Simulation summary

Crystal; Symmetry; System; observed; Method; Remark; Result
MgPt3O6; Cmmm, no. 65; -; -; DFT-PBEsol; -; "lowest optical phonon at the zone centre (negative if imaginary) 130.3 cm⁻¹; mean lattice thermal conductivity at 300 K 33.61 W/(m K); mean lattice thermal conductivity at 300 K with a single isotope of each element 34.11 W/(m K)"
Ta2MoFe6; I41/amd; -; -; DFT-r2SCAN; -; net moment 1.6 μB per atom
CoFeCrSi; F-43m, no. 216; -; -; DFT-r2SCAN; -; "log moment slope with log volume 0.94; hydrostatic bulk modulus 247 GPa"
Al2NiTb; Cmcm, no. 63; -; -; DFT-r2SCAN; -; "superconducting temperature at other mu star without 4f moments (0.10) 0.00 K; superconducting temperature at other mu star without 4f moments (0.16) 0.00 K"
CaSbO2Br; P2_1/m, no. 11; -; -; r²SCAN shifted to the HSE06 gap; -; "refractive index at long wavelengths 1.98; electronic permittivity 3.90; refractive index at 589 nm 2.03; birefringence at long wavelengths 0.102; birefringence at 589 nm 0.117; Abbe number 26"
Zn2RbBO3Cl2; R32, no. 155; Hg_B defect, site fraction 1/4; undoped Zn2RbBO3Cl2 (R32): optical gap 6.25 eV (UV absorption edge); WC; -; "calculated widest gap near the Fermi level 2.765 eV; calculated gap between filled and empty levels 0.378 eV"
RhSbP; P2_1/c, no. 14; electrons; -; HSE06 + spin-orbit coupling; -; "Seebeck coefficient at 900 K (doping 1e+18 per cm³) 61 μV/K; Seebeck coefficient at 900 K (doping 1e+19 per cm³) -444 μV/K; Seebeck coefficient at 900 K (doping 1e+20 per cm³) -353 μV/K; Seebeck coefficient at 900 K (doping 1e+21 per cm³) -176 μV/K"
Al8Ag2Cu3; Cmmm, no. 65; -; -; DFT-r2SCAN; -; "states at the Fermi level per eV per atom of its element (Cu 3d) 0.052; states at the Fermi level per eV per atom of its element (Ag 4d) 0.032; states at the Fermi level per eV per atom of its element (Al 3p) 0.24"
2H-molybdenum(IV) selenide; -; -; -; DFT-r2SCAN; -; "Frohlich mass (hole) 0.96 m_e; Frohlich mass (electron) 0.65 m_e"
CuCaAs; P6_3/mmc, no. 194; Ca_i defect; -; r²SCAN with HSE06 band edges; further charges may be stable; "unpaired electrons (charge +2) 0.00; unpaired electrons (charge +1) 1; unpaired electrons (charge 0) 0.00"
β-MoSi2; P6222; -; MoSi2 (C11b, I4/mmm): refractive index 4.778 (single crystal, at 1239.8 nm, in the basal plane, ellipsometry); optB86b-vdW; -; "onset of strong absorption (10 per μm) 1.178 eV; reflectance at 589 nm 53.91 %; refractive index at 589 nm 4.885; extinction coefficient at 589 nm 2.787; refractive index at 193 nm 2.127; extinction coefficient at 193 nm 3.683"
CrW3(PO4)6; P1; -; -; r²SCAN+U; -; mean electron mass 4.50 electron masses